DFT (PBEsol) predicts that SrPbTeO6 [P312] has a mean electron effective mass of 0.40 m_e. r2SCAN meta-GGA gives Zr2RuHg [P4/mmm] (on the lattice of Zr2RuZn) a lowest optical phonon at the zone centre (negative if imaginary) of 99.63 cm⁻¹. r2SCAN with HSE06 band edges predicts that a CaGe/germanium(110) stack has an electron barrier of 0.642 eV and a hole barrier of 0.0108 eV. r2SCAN meta-GGA predicts that BaCaMgAu2 [I-4m2, tetragonal] has a shear modulus of 13.2 GPa, a Young's modulus of 35.8 GPa, a Poisson ratio of 0.36, a density of 7.05 g/cm³, a hydrostatic bulk modulus of 42.3 GPa and a universal anisotropy index of 0.52. r2SCAN+rVV10 and r2SCAN predicts that CsErZnSe3 [Cmcm, orthorhombic] has a strongest infrared line of 129 cm-1, a strongest infrared line's intensity of 316 km/mol, a total infrared intensity of 956 km/mol and a highest polar longitudinal frequency of 247 cm-1. r2SCAN+U predicts that MgCrF5 [C2/c, monoclinic] has an electron mass (along c) of 0.92 m_e. r2SCAN meta-GGA predicts that an In substitutional on Zn in Ti2ZnSb3 [P-4m2, tetragonal] (1 in 4) has a density of states within about 0.4 eV of the Fermi level of 0.595 states/eV per atom. r2SCAN meta-GGA gives ullmannite-type PdSbSe a formation energy of -0.4 eV/atom. r2SCAN+rVV10 gives SrTeS3 [Pna21, orthorhombic] an elastic constant (C44) of 8.7 GPa, an elastic constant (C55) of 14.3 GPa and an elastic constant (C66) of 22.9 GPa. r2SCAN meta-GGA predicts that BaPdZn2 [R-3m] (on the lattice of BaCuZn2) has a lowest optical phonon at the zone centre (negative if imaginary) of 51.72 cm⁻¹. MACE-MPA-0 (machine-learned potential) gives BaCaS2O8 [R-3] (remark: without LO-TO splitting) a highest zone-center phonon frequency of 1078 cm-1. r2SCAN + SOC predicts that Hf2Ru3Sb2 [R3m, rhombohedral] (remark: The undoped crystal's own electrons and holes change the coefficient by 10 μV/K or more up to 10¹⁸ per cm³ at 600 K and up to 10¹⁹ at 900 K, and the second set's often at heavier doping and lower temperature too. Those values hang on the gap, and on giving electrons and holes the same relaxation time. HSE06 gives these bands a gap of 1.05 eV) has a undoped Seebeck coefficient (600 K) of 463 μV/K and a undoped Seebeck coefficient (900 K) of 335 μV/K. r2SCAN+U predicts that SnTaV2O8 [Cmmm, orthorhombic] has a mean Bader basin volume (Sn) of 9.9 Å³, a mean Bader basin volume (Ta) of 8.9 Å³, a mean Bader basin volume (V) of 7.5 Å³ and a mean Bader basin volume (O) of 12.3 Å³. HSE06 hybrid DFT gives In4NP3 [P3m1, trigonal] a calculated band gap of 0.0 eV. r2SCAN meta-GGA predicts that Co3Al [P4/mmm] has a magnetisation μ0M in r2SCAN of 1.24 T. DFT-LDA predicts that 8H-SiC has a mean electron effective mass of 0.38 m_e. Measurements on SiC (phase not stated) find an electron mass of 0.6 m_e. r2SCAN meta-GGA predicts that type-II clathrate Si [Fd-3m] (at 300 K) has a lattice thermal conductivity of 61 W/(m K), an isotopically pure lattice thermal conductivity of 63 W/(m K), a lattice thermal conductivity in 100 nm grains of 11 W/(m K), a lattice thermal diffusivity of 43 mm²/s, an isochoric heat capacity of 1.43 MJ/(m³ K) and a heat capacity weighted anharmonic linewidth percent of frequency of 0.23. When Si (diamond, Fd-3m) is measured, the thermal conductivity is 148 W/(m K). r2SCAN meta-GGA gives Y2Ni2Ga7Ge [I4mm] a colour CIELAB (L*) of 82, a colour CIELAB (a*) of -2, a colour CIELAB (b*) of 3 and a colour CIELAB (C*) of 3. r2SCAN+U predicts that CoGe(BO3)2 [R-3] has a magnetisation of 0.40 T. PBE0 predicts that foordite (SnNb2O6) (on the r2SCAN structure) has a calculated band gap of 3.2 eV. In the lab, it shows an optical gap of 2.33 eV (roughly, with about 2.45 eV in most powders from a flux, at an unstated temperature, by diffuse reflectance). Boltzmann equation in r2SCAN+U, with Er's mass set to 88.9 predicts that ErCrTeO6 [P-31c] (temperature: 300, mass of: Er, mass: 88.9) (remark: without scattering by spins) has a mean lattice thermal conductivity at 300 K by the Boltzmann equation in r2SCAN+U, with one element's mass changed of 13.30 W/(m K), a lattice thermal conductivity in its best direction at 300 K by the Boltzmann equation in r2SCAN+U, with one element's mass changed of 14.82 W/(m K), a lattice thermal conductivity in its worst direction at 300 K by the Boltzmann equation in r2SCAN+U, with one element's mass changed of 10.25 W/(m K), a ratio of the best direction's lattice thermal conductivity to the worst's at 300 K by the Boltzmann equation in r2SCAN+U, with one element's mass changed of 1.45, a mean lattice thermal conductivity with one isotope of each element at 300 K by the Boltzmann equation in r2SCAN+U, with one element's mass changed of 13.46 W/(m K) and a lattice thermal conductivity along a at 300 K by the Boltzmann equation in r2SCAN+U, with one element's mass changed of 14.82 W/(m K). r2SCAN meta-GGA gives YBiO3 [Pnma, orthorhombic] a bulk over shear modulus of 2.13, a longitudinal sound speed of 5.11 km/s, a transverse sound speed of 2.75 km/s, a mean sound speed of 3.07 km/s, a Debye temperature of 370 K and a minimum lattice thermal conductivity of 0.97 W/(m K). DFT (PBEsol) gives Sr3NiO4 [Pm-3m, cubic] (on the lattice of Sr3PbO4) a largest spin moment on one atom of 1.509 μB. r2SCAN meta-GGA gives Ti8MoSi2 [C2/m, monoclinic] a permittivity at 633 nm (ε1) of 0.68 and a permittivity at 633 nm (ε2) of 23.